Calculated properties

Within HISS, rock-salt AgCl in Fm3̄m, no. 225 (on the r2SCAN structure) is found to have a calculated electronic band gap of 3.1 eV. Measurements on it find a band gap of 3.0 eV.
Within HSE, Rb₆PdGe₄Cl₂₄ in Cm, no. 8 is found to have a calculated electronic band gap of 2.6 eV.